At the OFR2 level, HfZrCo2Zn (space group Imm2) (+1.5% uniaxial strain along [010]) shows a volume of 15.2 Å³ per atom.
Measurements on Mn3Si (Fm-3m) find a volume of 11.71 Å³/atom (diffraction). At the DFT (r2SCAN) level, Mn$_{3}$Si (space group P6$_{3}$/mmc, #194) shows a volume of 12.6 Å³ per atom.
According to r2SCAN+rVV10, AlSi$_{2}$C$_{2}$N (space group Cmc2$_{1}$, #36) has a volume of 10.3 Å³ per atom.
At the DFT (LDA) level, In2Ga3P3Te2Se (space group Pmm2) shows a volume of 24.8 Å³ per atom.
At the DFT (r2SCAN) level, CsNb$_{18}$C$_{9}$O$_{6}$ (space group P$\bar{3}$1m, #162) shows a volume of 14.8 Å³ per atom.
According to DFT (r2SCAN), CaPd$_{3}$P$_{2}$ (space group C2/m, #12) has a volume of 16.6 Å³ per atom.
At the r2SCAN+rVV10 level, a disordered solid solution of (As$_{x}$Sb$_{1-x}$)$_{2}$Te$_{3}$ (x = 0.7335) (space group R$\bar{3}$m, #166) shows a volume of 29.9 Å³ per atom.
At the HISS level, hexagonal CsIrS₂ (space group P6₃/mmc) shows a volume of 21.9 Å³ per atom.